Simulation summary

We ran r²SCAN on MnCoGe in P3m1 and found that its formation energy is -0.18 eV/atom. When Be2C in Fm-3m is calculated with r2SCAN+rVV10, the volume is 6.7 Å³/atom. In experiments on Be2C (Fm-3m), the volume is 6.77 Å³/atom (diffraction). When CaW2B6 in Immm is calculated with r²SCAN, the mean interband ε2 from 800 to 2500 nm is 27. When Rb4HClBr2 in P2/m is calculated with HSE06, the shortest distance from Cl to its first shell of neighbours is 3.305 Å and the longest distance from Cl to its first shell of neighbours is 3.307 Å. When ordered Mg0.5Zn0.5Se in P-4m2 is calculated with r2SCAN+rVV10, the shear modulus is 22 GPa and the Young's modulus is 58 GPa. When CsPuRuO6 in P-1 is calculated with r²SCAN, the energy above hull is 36 meV/atom, the cohesive energy is 5.01 eV/atom, the density is 6.45 g/cm³ and the formation energy with spin-orbit coupling is -2.037 eV/atom. We ran HSE06 on Ti3MoAl2C2 in P3m1 and found that its density of states within about 0.2 eV of the Fermi level is 0.207 states/eV per atom, its shear modulus (Hill average) is 136.1 GPa, its Young's modulus (Hill average) is 321.2 GPa, its elastic constant C11 is 357.3 GPa, its elastic constant C12 is 75.34 GPa and its elastic constant C13 is 81.00 GPa. When CuAu-ordered GaAlN2 in P-4m2 is calculated with r²SCAN, the mean phonon frequency (Ga) is 244 cm-1, the mean phonon frequency (Al) is 436 cm-1 and the mean phonon frequency (N) is 613 cm-1. We ran r2SCAN+rVV10 shifted to the HSE06 gap on Sr4SnTe5 in I4 and found that its refractive index at long wavelengths is 2.68, its electronic permittivity is 7.20, its refractive index at 589 nm is 3.39, its birefringence at long wavelengths is 0.130, its birefringence at 589 nm is 1.178 and its onset of direct absorption at 1 per μm is 2.22 eV. We ran HSE06 on Gd2Sn2O7 in Fd-3m and found that its calculated band gap is 4.44 eV. Measurements on it find a band gap of 4.9 eV (experimental value quoted from Pei et al.). When Mn2CoGaN in C2/m is calculated with r²SCAN, the mean Bader charge (Mn) is 0.80 e, the mean Bader charge (Co) is 0.30 e, the mean Bader charge (Ga) is -0.35 e and the mean Bader charge (N) is -1.54 e. We ran r²SCAN on Sc2Cu3Si in P6_3/mmc and found that its shear modulus is 76 GPa and its Young's modulus is 189 GPa.